DFT results

CoTi3 (space group P63/mmc, #194), lattice parameters set to Ti3Ga values by HSE06 => theoretical band gap 0.00 eV [measured: unstrained CoTi3 (phase not stated): band gap 0 eV (a metal, no gap)]
NiK4Sb2S8 (space group P-1, #2), lattice parameters set to K4NiP2S8 values by HISS+SOC => theoretical band gap 3.41 eV
BeCdTe2 (space group I-42d, #122) by HSE06 => theoretical band gap 2.73 eV
K3ClBr2 (space group P-3m1, #164) by DD-r2SCANH => theoretical band gap 7.63 eV
PaPdBr6 (space group C2/m, #12) by HSE06 => theoretical band gap 1.92 eV
LaC (space group C2/m) by HSE06 => theoretical band gap 0.00 eV
LaGdGa2Al6 (space group Amm2) by HSE06 => theoretical band gap 0.00 eV
PtY6I10 (space group P-1, #2) by r2SCAN+rVV10 => theoretical band gap 0.76 eV
Cu9MgY2 (space group R-3m, #166) by r2SCAN => theoretical band gap 0.00 eV
RbGeBr3 (rubidium germanium tribromide) (space group R3m, #160) by HSE06 => theoretical band gap 1.26 eV [measured: RbGeBr3 (perovskite): band gap 2.74 eV]
N2H8TiP4O13 (space group P-1, #2) by HSE06 => theoretical band gap 4.78 eV
TaTiAlO6 (space group P42nm, #102) by r2SCAN+U => theoretical band gap 2.62 eV
MoTa3PaY11O28 (space group P2, #3) by HSE06 => theoretical band gap 2.28 eV
Sn2Hg3Rb2S8 (space group P-1, #2) by DSH => theoretical band gap 3.30 eV [measured: Sn2Hg3Rb2S8 (monoclinic): band gap 2.4 eV]
Al3.5Rh0.5C3 (space group R-3m), random alloy by HSE06 => theoretical band gap 0.47 eV
ZnNi2Fe2Ta (space group Imm2, #44), (1+1) SL by HSE06 => theoretical band gap 0.00 eV
AgCuZnSiS4 (space group Pc), random alloy by HSE06 => theoretical band gap 2.93 eV
V2NaO4 (space group C2/c, #15) by PBE+U => theoretical band gap 0.74 eV
Zn2CaNa2Se4 (space group C2/m, #12) by HSE06 => theoretical band gap 2.59 eV
K2PtH6 (potassium hexahydridoplatinate(IV)) (space group Fm-3m, #225) by GW (G0W0@r2SCAN) => theoretical band gap 6.69 eV
In5MgSc6 (space group Immm, #71) by r2SCAN => theoretical band gap 0.00 eV
Nb8LiO10 (space group Pmmm, #47) by HSE06 => theoretical band gap 0.00 eV
Bi2SrSe4 (space group R-3m, #166) by HSE06 => theoretical band gap 1.21 eV
RuY4Se3 (space group Cmmm, #65) by HSE06 => theoretical band gap 0.00 eV
Mg3SrSiN4 (space group I41/a, #88), geometry optimized with r2SCAN by CAM-B3LYP => theoretical band gap 6.93 eV [measured: band gap 3.9 eV]
PaLi2RbBr8 (space group C2/m, #12) by HSE06 => theoretical band gap 2.58 eV
ZnBa2S3 (space group Pnma, #62) by HSE06 => theoretical band gap 2.94 eV [measured: band gap 3.18 eV (powder, optical absorption spectrum)]
C26H16N6 (space group P-1, #2) by HSE06 => theoretical band gap 2.77 eV
AlBN2 (space group R3m, #160), shear strain of +0.75% between the [1-100] and [0001] directions by r2SCAN => theoretical band gap 3.50 eV
VCaSi2O6 (space group C2/c, #15) by HSE06 => theoretical band gap 3.36 eV
Al4In4PAs7 (space group R3m, #160) by r2SCAN+rVV10 => theoretical band gap 0.99 eV
BaLaMgRuO6 (space group I-4) by HSE06 => theoretical band gap 2.48 eV